Simulation summary

According to HSE06+SOC, InP/In0.875Al0.125As0.0625P0.9375 on InP(001) has an electron barrier from the first layer into the second of 0.136 eV, a hole barrier from the first layer into the second of -0.006 eV, a computed first layer's gap of 1.384 eV and a computed second layer's gap of 1.514 eV.

According to DFT-r2SCAN, CaPtSi(100) surface (space group Pnma, no. 62) (terminated by Ca over Si) has a surface energy of 1.17 J/m².

At the DFT-r2SCAN level, Rb2Mg5P4 (space group Cmcm) shows an energy above hull of 0.0 meV/atom, a cohesive energy of 2.95 eV/atom and a density of 2.68 g/cm³.

At the DFT-r2SCAN level, CaPtGe (space group P2$_{1}$/c, no. 14) shows a width of hyperbolic range of 0.00 eV and a mean interband ε2 from 800 to 2500 nm of 26.

According to RPBE, NiCu$_{3}$(010) surface (space group Cmmm, no. 65) (spin polarisation off) has a work function of 4.71 eV.

At the DFT-r2SCAN level, NdMgGa (space group P$\bar{6}$2m, no. 189) shows a shear modulus of 43.9 GPa, a Young's modulus of 106 GPa, a Poisson ratio of 0.20, a density of 5.45 g/cm³, a hydrostatic bulk modulus of 59.0 GPa and a universal anisotropy index of 0.36.

At the rVV10 level, a neutral Se vacancy (site 1 of 3) in Ga8Se3S5 (space group P1) (32-atom cell, from the pure elements) shows a formation energy of 2.38 eV.

According to DFT-r2SCAN, LiCo$_{5}$Se$_{8}$ (space group F$\bar{4}$3m, no. 216) has a plasma frequency of 1.77 eV, a rms Fermi velocity of 2.75 ×10⁵ m/s, a resistivity times mean free path of 46.3 ×10⁻¹⁶ Ω m² and a spin polarisation of current of 97 %.

At the DFT-r2SCAN level, non-crystalline Mo$_{79}$Ti$_{21}$ (remark: a learned potential made the glass) shows a density of 8.791 g/cm³, a mean coordination of 13.0, a mean bond length of 2.896 Å and a formation energy of 0.225 eV/atom.

As measured, unstrained BaCuSeF (P4/nmm) has a band gap of 3.0 eV (optical measurement). At the GW (G0W0@HSE06) level, BaCuSeF (space group P4/nmm, no. 129) (in the SrCuSeF lattice) shows a computed smallest direct gap of 2.697 eV.

According to r²SCAN+rVV10, CuPd(110) on a Li$_{2}$O(111) substrate has a spacing of 2.37 Å.

According to r²SCAN+U, H2MnO7P2 (space group C2/c) (at 600 K) has a frequency below which heat is carried in 100 nm grains (50%) of 65 cm-1 and a frequency below which heat is carried in 100 nm grains (90%) of 275 cm-1.

According to DFT-r2SCAN, Cs$_{2}$MnRhH$_{6}$ (space group P$\bar{3}$m1, no. 164) has a magnetisation of 0.064 T and a spin polarisation at Fermi level of 32 %.

At the DFT-r2SCAN level, YSc$_{2}$S$_{4}$ (space group Cmcm, no. 63) shows a computed band gap of 0.00 eV.

According to DFT-r2SCAN, Ga3Ba on amorphous SiO2 (remark: a learned potential made the glass) has an effective work function of 2.80 eV, a work function of the parted electrode of 2.28 eV and a unrelaxed work of separation of 1.29 J/m².

At the DFT-r2SCAN level, the (105) surface of Cu2CdSiS4 (space group I-42m) (ending in Cu over S and Cd and, on the other side, ending in S over Cu, Si, S and S) shows a mean surface energy of 0.52 J/m² and a mean tensile surface stress averaged over directions of 0.1 N/m.

At the DFT-r2SCAN level, PdCu$_{6}$Zn$_{2}$ (space group C2/m, no. 12) shows a bulk modulus of 154 GPa.

At the DFT-r2SCAN level, Na3SnSi3O9F (space group C2/m) shows a vibrational free energy (50 K) of 81 meV/atom, a vibrational free energy (100 K) of 80 meV/atom, a vibrational free energy (200 K) of 71 meV/atom, a vibrational free energy (298 K) of 56 meV/atom, a vibrational free energy (600 K) of -24 meV/atom and a vibrational free energy (1000 K) of -184 meV/atom.

According to DFT-r2SCAN, Ca2Rh2Zn15 (space group R-3m) has a computed band gap of 0.00 eV.

At the r²SCAN with HSE06 band edges level, a Sr-site vacancy in Sr$_{2}$ScSbO$_{6}$ (space group P2$_{1}$/c, no. 14) shows an emission width at 300 K (electron capture at charge -1) of 0.67 eV.

According to DFT-r2SCAN, Ag$_{3}$CuO$_{2}$(02$\bar{2}$1) surface (space group R$\bar{3}$m, no. 166) (terminated by O over Ag$_{3}$Cu) has a surface energy of 0.50 J/m².

At the DFT-r2SCAN level, Pr$_{2}$Fe$_{2}$O$_{3}$S$_{2}$ (space group I4/mmm, no. 139) shows a bulk modulus of 96 GPa.

According to SevenNet-l3i5 (machine-learned potential), Mn$_{3}$Cu$_{11}$ (space group C2/m, no. 12) has a formation energy of 0.06 eV per atom.

According to PBEsol+D4, AgBiF$_{4}$ (space group P4/mmm, no. 123) has a lowest optical phonon at the zone centre (negative if imaginary) of 68.13 cm⁻¹, a mean electronic relative permittivity of 3.475, a long-wavelength refractive index (mean over directions) of 1.864 and a birefringence (extraordinary less ordinary index) of -0.048.

At the DFT-r2SCAN level, HfFeNiAl (space group F$\bar{4}$3m, no. 216) shows a permittivity at 633 nm (ε1) of 2.6 and a permittivity at 633 nm (ε2) of 18.

According to DFT-r2SCAN, NiZr2S4 (space group Cm) (at 600 K) has a cubic forces at classical thermal displacements percent of harmonic of 25, a four phonon percent of heat carrying phonons scattering of 8 and a tunnelling percent of conductivity of 3.

According to DFT-r2SCAN, Mg$_{8}$Pd$_{2}$Al (space group C2/m, no. 12) has a states at the Fermi level per eV per atom of its element (Pd 4d) of 0.068 and a states at the Fermi level per eV per atom of its element (Al 3p) of 0.52.

According to r²SCAN with HSE06 band edges, an Al-on-Hf substitution in Hf$_{3}$SiO$_{8}$ (space group I$\bar{4}$2m, no. 121) (4d site at (0, 0.5, 0.25)) has a transition level above valence band (0/-1) of 0.97 eV and a transition level below conduction band (0/-1) of 5.34 eV.

At the DFT-PBEsol level, La3GaC (space group Pnma) shows a formation energy of -0.27 eV per atom.

According to DFT-r2SCAN, Mg$_{3}$Rh$_{2}$Ga$_{9}$ (space group Immm, no. 71) has a resistivity times mean free path along worst axis of 28.4 ×10⁻¹⁶ Ω m².

At the DFT-r2SCAN level, Fr$_{2}$Cd$_{2}$O$_{3}$ (space group C2/m, no. 12) shows an electron density of states mass of 0.25 m_e, an effective density of conduction states at 300 K of 3.1e+18 per cm³, a distance to the next conduction band of 2.53 eV, a hole mass of 2.1 m_e, a hole density of states mass of 2.9 m_e and an effective density of valence states at 300 K of 1.3e+20 per cm³.

At the DFT-HSE06 level, a F-on-N substitution neighboring a Fe-on-Ga substitution in GaN shows a binding energy (positive if they attract) (Fermi level at the valence band's top) of 0.05 eV, a binding energy (positive if they attract) (Fermi level at mid-gap) of 0.57 eV, a binding energy (positive if they attract) (Fermi level at the conduction band's bottom) of 0.70 eV and a binding energy (positive if they attract) (between neutral defects) of 1.14 eV.